Computed values

At the an independent-particle absorption spectrum (r2SCAN, shifted to HSE06's gap) level, BaSrCaSeO$_{6}$ in F$\bar{4}$3m shows a Δn at 589 nm of 0.000, a real part of the complex refractive index at 589 nm of 1.91 and a theoretical energy of the absorption threshold above the fundamental gap of 0.80 eV. At the PBE level, hcp Zr (at 4.5 GPa) shows a lowest optical phonon frequency at Γ (imaginary shown as negative) of 66.90 1/cm. According to r2SCAN, YNi$_{2}$B$_{2}$C in I4/mmm has a V/N of 10.7 Å³ per atom. At the r2SCAN level, MgTi$_{2}$CN$_{2}$ in P6$_{3}$/mmc shows a B$_{0}$ of 226 GPa. According to r2SCAN+rVV10, RbAgS in Cmcm has a density of 4.38 g/cc, a decomposition energy ΔE$_{d}$ (compound minus competing phases) of -10 meV atom⁻¹ and an energy of cohesion of 3.14 eV per atom. At the isotropic Eliashberg theory in PBEsol level, Zr6TcTe2 in P-62m shows a superconducting transition temperature from isotropic Eliashberg theory of 6.2 K. At the HSE06 level, Nb$_{2}$VO$_{4}$ in P$\bar{3}$m1 shows a theoretical smallest direct band-gap energy E$_{g}$,dir of 0.81 eV. At the rSCAN level, ordered Sc$_{0.5}$Ga$_{0.5}$N in R3m (on the lattice of ScInN2) shows an electron effective mass of 0.19 m0. At the PBEsol+DMFT at 600 K with a fixed double counting level, CoTi$_{2}$Se$_{4}$ in C2/m (double counting: fixed, kelvin: 600) shows a proportion of states on the magnetic ions at the poorer edge of the DMFT band gap, defined as 0 if the gap is absent or set by a broad band of 0.0 %. According to r2SCAN, NbNiGa in Cmcm has a density of 8.80 g/cc, an energy of cohesion of 5.06 eV per atom and an electronic density of states at the Fermi level N(E$_{F}$) of 0.635 per eV per atom. According to PBEsol, LaIrS6 in R-3 has a density of 5.73 g/cc. According to r2SCAN, Hf$_{2}$TiC$_{3}$ in Immm (remark: doubtful: it includes the strain energy of another functional's geometry) has a formation energy from the elements of -1.08 eV per atom. According to r2SCAN+rVV10, BiSe in P4/nmm has a magnetization M of 0.00 μ_B/atom. At the LDA level, Heusler ScPd2Al in Fm-3m shows a density of states N(E) averaged over approximately E$_{F}$ ± 0.2 eV of 0.468 states/eV per atom and an average Fermi velocity of 6.326 10⁵ m/s. At the HSE06 level, HgAuSCl in P2$_{1}$/m shows a theoretical smallest direct band-gap energy E$_{g}$,dir of 2.40 eV. According to r2SCAN, BaTiF5 in P212121 has a V/N of 14.6 Å³ per atom. At the r2SCAN level, CaTaSbO6 in P312 shows a magnetization M of 0.00 μ_B/atom. According to r2SCAN, NaMn$_{3}$O$_{6}$ in P1 has a largest atom-resolved magnetic moment of 3.99 μ_B and an energy of the lowest non-ferromagnetic order relative to the ferromagnetic state of -18 meV per magnetic atom. According to r2SCAN, LiAgIn$_{2}$Te$_{4}$ in P$\bar{4}$2c has a magnetization M of 0.00 μ_B/atom. According to r2SCAN, Ra$_{2}$IrH$_{4}$ in P4$_{2}$/mnm has a magnetization M of 0.14 μ_B/atom. At the LDA level, TiNb$_{4}$Sb$_{4}$ in I4/m shows a V/N of 20.2 Å³ per atom. According to PBEsol, T2-MgAl$_{2}$C$_{2}$ in P$\bar{3}$m1 (-2% uniaxial strain along [11-20]) has a lowest optical phonon frequency at Γ (imaginary shown as negative) of 211.8 1/cm, a κ$_{l}$,avg (300 K) of 17.92 W m⁻¹ K⁻¹, a lattice thermal conductivity perpendicular to the c axis at room temperature of 20.18 W m⁻¹ K⁻¹, a c-axis κ$_{lat}$ at room temperature of 13.40 W m⁻¹ K⁻¹ and an orientation-averaged phonon thermal conductivity at room temperature for isotopically pure material of 18.40 W m⁻¹ K⁻¹. Measurements on K2GeF6 (P-3m1) find a refractive index of 1.381 (single crystal, at 589 nm, along c). According to r2SCAN, of the electrons alone, at long wavelengths, K2GeF6 in P-3m1 has a birefringence Δn of 0.012 and a refractive index (RI) of 1.434. In the lab, ZnS (F-43m) shows a band gap of 3.54 eV (β, 300 K). At the HSE06@PBE level, zinc-blende ZnS in F-43m shows a theoretical bandgap of 3.42 eV. At the HSE06 level, TlZn$_{2}$Ga$_{3}$S$_{8}$ in P$\bar{4}$ shows a theoretical bandgap of 2.64 eV. According to a learned potential, harmonic, on a structure that the potential relaxed and DFT didn't, RbKSiO3 in Ama2 has a wavenumber of the lowest-lying q = 0 optical phonon computed with an ML potential (negative for an unstable mode) of 71 1/cm, a highest Γ-point phonon frequency without LO-TO splitting (machine-learning potential) of 1034 1/cm, a lowest phonon frequency at cell-doubling wavevectors from a machine-learning potential (negative if imaginary) of -48 1/cm, a most negative phonon frequency (MLIP, 0 if no imaginary modes) of -49 1/cm and a MLIP maximum phonon frequency of 1100 1/cm. According to HSE06, SrBe$_{2}$P$_{2}$ in P$\bar{3}$m1 has a theoretical bandgap of 1.23 eV. According to optB86b-vdW, Na$_{2}$ErInTe$_{4}$ in R$\bar{3}$m has a V/N of 30.4 Å³ per atom. At the an independent-particle absorption spectrum (r2SCAN, shifted to HSE06's gap) level, Ba$_{2}$CuO$_{2}$F in R$\bar{3}$m shows a Δn at 589 nm of 0.095, a real part of the complex refractive index at 589 nm of 1.87 and a theoretical energy of the absorption threshold above the fundamental gap of 0.06 eV. According to PBEsol, cubic K3Sb in Fm-3m (remark: doubtful) has an average ε$_{∞}$ of 7.100 and a n$_{avg}$ (long-wavelength limit, mean over directions) of 2.665. At the Boltzmann equation in r2SCAN level, Dy2Ge2O7 in P21/c (temperature: 300) shows a r2SCAN direction-averaged lattice thermal conductivity κ$_{L}$ at room temperature of 2.13 W m⁻¹ K⁻¹, a lowest directional κ$_{L}$ at room temperature (r2SCAN, phonon BTE) of 1.90 W m⁻¹ K⁻¹, a r2SCAN Boltzmann-transport lattice thermal conductivity anisotropy (highest/lowest direction) at room temperature of 1.31, an average frequency-normalised phonon broadening at room temperature at the r2SCAN level of 2.5 % and a relative coherence contribution to the lattice thermal conductivity at room temperature (BTE, r2SCAN) of 23 %. Experimentally, unstrained TaC (Fm-3m) has a volume of 11.04 Å³/atom (diffraction). According to PET-OMAD-S (machine-learned potential), rock-salt TaC in Fm-3m (+0.8% biaxial strain in the (001) plane) has a V/N of 11.1 Å³ per atom.